First-principles data

formula; symmetry; method; result; lab value
Zr2FeZn; Fm-3m; PBEsol; "shear modulus 37 GPa; Young's modulus 101 GPa"; -
Ti₄NbGa₃; I4/mmm; r²SCAN; "shear modulus 59.1 GPa; Young's modulus 154 GPa; Poisson ratio 0.31; density 6.42 g/cm³; hydrostatic bulk modulus 133 GPa; universal anisotropy index 2.8"; -
Ca₃TiO₅; I4/mcm; r2SCAN+rVV10; "shear modulus 52 GPa; Young's modulus 132 GPa"; -
Y₄RhBi; P2₁/m; r²SCAN; "shear modulus 24.4 GPa; Young's modulus 63.5 GPa; Poisson ratio 0.30; density 6.54 g/cm³; hydrostatic bulk modulus 52.3 GPa"; -
Hf₂Co₃InSn; R3m; r²SCAN; "shear modulus 83 GPa; Young's modulus 205 GPa"; -
LaRh₂P₂; P4/nmm; r²SCAN; "shear modulus 72.7 GPa; Young's modulus 190 GPa; Poisson ratio 0.30; density 7.96 g/cm³; hydrostatic bulk modulus 162 GPa; universal anisotropy index 0.13"; -
TaVRh2; P4/mmm; r²SCAN; "shear modulus 103 GPa; Young's modulus 270 GPa; Poisson ratio 0.31; density 12.3 g/cm³; hydrostatic bulk modulus 232 GPa; universal anisotropy index 0.86"; -
Dy₅Ga₃; I4/mcm; r²SCAN; "shear modulus 36.1 GPa; Young's modulus 90.6 GPa; Poisson ratio 0.26; density 8.35 g/cm³; hydrostatic bulk modulus 61.2 GPa; universal anisotropy index 0.59"; -
Ba₂ScInSe₅; Cmc2₁; r2SCAN+rVV10; "shear modulus 23.9 GPa; Young's modulus 60.4 GPa; Poisson ratio 0.26; density 5.33 g/cm³; hydrostatic bulk modulus 41.4 GPa; universal anisotropy index 0.36"; -
ScTi₅; P6̄2m; r²SCAN; "shear modulus 48.6 GPa; Young's modulus 123 GPa; Poisson ratio 0.26; density 4.30 g/cm³; hydrostatic bulk modulus 87.0 GPa; universal anisotropy index 0.04"; -
Co₂AlGe; P4/mmm; r²SCAN; "shear modulus 96.7 GPa; Young's modulus 249 GPa; Poisson ratio 0.29; density 7.83 g/cm³; hydrostatic bulk modulus 195 GPa; universal anisotropy index 0.17"; -
Co₄Ni₇Pt; P1̄; r²SCAN; "shear modulus 105 GPa; Young's modulus 272 GPa; Poisson ratio 0.30; density 10.5 g/cm³; hydrostatic bulk modulus 222 GPa; universal anisotropy index 0.98"; -
La₂AuIn₃; Pmm2; r²SCAN; "shear modulus 35.7 GPa; Young's modulus 90.0 GPa; Poisson ratio 0.26; density 8.30 g/cm³; hydrostatic bulk modulus 57.9 GPa; universal anisotropy index 0.64"; -
Mg₂GeO₄; Imma; r²SCAN; "shear modulus 83.6 GPa; Young's modulus 214 GPa; Poisson ratio 0.28; density 4.26 g/cm³; hydrostatic bulk modulus 163 GPa; universal anisotropy index 0.95"; "Mg2GeO4 (Pnma): bulk modulus 124.6 GPa (powder, synchrotron XRD in a diamond-anvil cell); Mg2GeO4 (olivine, Pnma): density 4.029 g/cm³ (single crystal, 298 K); Mg2GeO4 (spinel, Fd-3m): shear modulus 110 GPa (single crystal, 298 K)"
DyCuSn; P6₃/mmc; r²SCAN; "shear modulus 50.2 GPa; Young's modulus 125 GPa; Poisson ratio 0.25; density 8.83 g/cm³; hydrostatic bulk modulus 77.0 GPa; universal anisotropy index 0.47"; -
Ag₂SiTe₃; Cmc2₁; r2SCAN+rVV10; "shear modulus 14 GPa; Young's modulus 39 GPa"; -